DFT results

PtSe2Br6 (space group P-1)
functional: rev-vdW-DF2
remark: doubtful
effective mass of electrons: 0.47 mₑ

Mo2N (001)/AgScO2 (01-12) junction
functional: r²SCAN+rVV10
shortest interatomic distance across the interface: 2.08 Å
interface dipole potential step ΔV: 0.249 eV

Ag2MgSnS4 (space group I-4), (110) surface, ending in half a plane of AgMg over S
functional: r²SCAN
displacement of surface silver atoms away from the middle of the slab: -0.74 Å
displacement of surface magnesium atoms away from the middle of the slab: -1.45 Å

calcite-type ScBO3 (space group R-3c), O vacancy
functional: DD-RSH-CAM
remark: further charges may be stable
E(1−/2−) - E_VBM: 7.67 eV
E_CBM - E(1−/2−): 0.72 eV

Ca4Sb6O19 (space group I23)
functional: r²SCAN
Bader partial charge averaged over Ca sites: 1.66 e
Bader partial charge averaged over Sb sites: 3.08 e
Bader partial charge averaged over O sites: -1.32 e

iron rhodium silicide (Fe2Rh3Si) (space group P4/mmm, #123), double counting: fixed, bands: r2scan, kelvin: 600
functional: r²SCAN+DMFT at 600 K with a fixed double counting
minimum of the magnetic-ion character at the VBM and at the CBM (DMFT, 0 if gapless or if the gap is set by a wide band): 0.00 %
DMFT average long-lived local moment per Fe atom: 2.70 μB

Tl6Ge2O7 (space group P-3)
functional: r²SCAN
energy above hull (E_hull): 0.0 meV per atom
cohesive energy: 3.90 eV per atom
mass per unit volume: 7.04 g/cm³
formation energy with SOC: -1.167 eV per atom

HfZrCo2Zn (space group Imm2)
functional: r²SCAN
Hf 5d partial density of states at the Fermi level per eV per Hf atom: 0.66
Zr 4d partial density of states at the Fermi level per eV per Zr atom: 0.73
Co 3d partial density of states at the Fermi level per eV per Co atom: 0.37
Zn 3d partial density of states at the Fermi level per eV per Zn atom: 0.012

BaGdAgS3 (space group Cmcm), at 600 K
functional: r²SCAN+rVV10
cubic force at classical thermal amplitudes (% of harmonic): 28
four-phonon percentage of the total scattering rate of heat-carrying phonons: 20
coherences' conductivity κC as a percentage of total lattice thermal conductivity: 15

Zr2Ga intermetallic (space group I4/mcm, #140)
functional: vdW-DF2
volume per atom: 21.7 Å3/atom
experimental value: volume = 20.39 Å³/atom (diffraction)

Sc2MgGa2 (space group P4/mbm)
functional: r²SCAN
formation energy per atom: -0.57 eV per atom

a-Si35.7Ca5.8O21.1N37.4
functional: r²SCAN
remark: a learned potential made the glass
total dielectric constant (electronic + ionic): 8.993

Sc3Pd2Zn3 (space group P-62m), (10-10) surface, 6.0 Å film
functional: r²SCAN
calculated bandgap: 0.00 eV

aluminum hafnium oxide (Al2HfO5) (space group Cmcm, #63), interstitial sulfur (S_i)
functional: r²SCAN, against HSE06's band edges
donor level below the CBM: 3.46 eV
EA − EV: 3.35 eV
depth of the deepest CTL from the closest band edge: 3.35 eV

diamond (100)–TaN interface
functional: r²SCAN with HSE06 band edges
remark: this method failed its lab check
n-type Schottky barrier: 4.23 eV
p-type Schottky barrier: 1.06 eV

LaSc2In3 intermetallic (space group P4/mmm, #123)
functional: r²SCAN
G: 27.1 GPa
E: 71.3 GPa
Poisson ratio: 0.31
mass per unit volume: 6.35 g/cm³
bulk modulus under hydrostatic loading: 63.3 GPa
elastic anisotropy index Aᵁ: 5.1

lead cadmium osmium oxide (Pb2CdOsO6) (space group P21/c, #14)
functional: r²SCAN
Os 5d orbital occupancy per atom: 5.1
Os 5d-band center vs. EF (occupied states): -5.06 eV
O 2p orbital occupancy per atom: 4.9
O 2p-band center vs. EF (occupied states): -3.96 eV

Ra2H2Te (space group I4/mmm)
functional: r²SCAN+rVV10
remark: without LO-TO splitting
highest-frequency Γ mode without LO–TO splitting: 795 cm⁻¹

barium zinc oxide (BaZnO) (space group P4/mmm, #123)
functional: r²SCAN
volume per atom: 20.2 Å3/atom

Ar (100)/V2O5 (001) junction, fit 2
functional: r²SCAN+rVV10
work of separation (WoS): 0.0827 J m-2
shortest interatomic distance across the interface: 3.37 Å
interface dipole potential step ΔV: -0.0639 eV

C6H20N6O8Pt (space group P-1)
functional: HSE06
calculated bandgap: 4.77 eV

La4GeSbSe2 (space group P2/m)
functional: r²SCAN+rVV10
free-carrier plasma energy without interband screening: 3.15 eV
minimum Drude plasma frequency over polarization directions: 3.09 eV
energy of the lowest plasmon mode: 0.84 eV
width of the transparency window above the plasmon: 0.00 eV
solar energy absorption of an opaque layer: 66 %
light transmittance τv of a 10 nm layer: 49 %

Ca5(PO4)3Br (space group P63/m, #176), temperature: 300 K
functional: r²SCAN
wavenumber below which modes carry 50% of the heat in a polycrystal with 100 nm grains: 63 cm⁻¹
wavenumber below which modes carry 90% of the heat in a polycrystal with 100 nm grains: 218 cm⁻¹

ordered Cd0.25Zn0.75S0.75Te0.25 (space group P3m1, #156), pressurized to 0.5 GPa
functional: Stillinger-Weber (force field)
remark: without LO-TO splitting
highest-frequency Γ mode without LO–TO splitting: 445 cm⁻¹